Simulation summary

monoclinic BaCuZn₄ (space group C2/m, #12); r²SCAN; volume per atom 20.4 A^3/atom
orthorhombic MgCu₂SiS₄ (space group Pmn2₁, #31), -3.6% isotropic strain within the (010) plane; r²SCAN; volume per atom 18.0 A^3/atom; vs observed: unstrained MgCu2SiS4 (Pmn21): volume = 18.83 Å³/atom (293 K, diffraction)
trigonal CeSnCl₆ (space group P3̄1c, #163); r2SCAN+rVV10; volume per atom 29.0 A^3/atom
YZrSb (space group P4/nmm); GAM; volume per atom 25.5 A^3/atom
hexagonal Ru₂Ge (space group P6̄2m, #189); HSE06; volume per atom 14.0 A^3/atom
tetragonal Mg₃BN₃ (space group P4/mmm, #123), -3% isotropic strain within the (001) plane; rVV10; volume per atom 10.4 A^3/atom; vs observed: unstrained Mg3BN3 (P63/mmc): volume = 12.46 Å³/atom (diffraction)
orthorhombic Y₁₂Ni₅In (space group Immm, #71); r²SCAN; volume per atom 24.9 A^3/atom
tetragonal BaO₂, -1.5% isotropic strain within the (110) plane; r²SCAN; volume per atom 16.2 A^3/atom; vs observed: unstrained BaO2 (I4/mmm): volume = 16.33 Å³/atom (diffraction)
orthorhombic BeCd₃Se₂Te₂ (space group Pmm2, #25); r2SCAN+D3(BJ); volume per atom 28.1 A^3/atom
rhombohedral CaLa₂N (space group R3̄m, #166); r2SCAN+rVV10; volume per atom 30.1 A^3/atom
tetragonal Mn₂PtIn₃ (space group P4/mmm, #123); MACE-MPA-0 (machine-learned potential); volume per atom 17.9 A^3/atom
cubic LaPd₂Sb (space group Fm3̄m, #225); MACE-MPA-0 (machine-learned potential); volume per atom 21.7 A^3/atom
orthorhombic Cs₂AuBi (space group Cmcm, #63); r2SCAN+D3(BJ); volume per atom 43.0 A^3/atom
monoclinic Zr₂GaP (space group P2₁/m, #11); r²SCAN; volume per atom 17.8 A^3/atom
hexagonal CaCdOS (space group P6₃mc, #186); PBEsol; volume per atom 19.2 A^3/atom
ReRh (space group Pmma); PBEsol; volume per atom 13.9 A^3/atom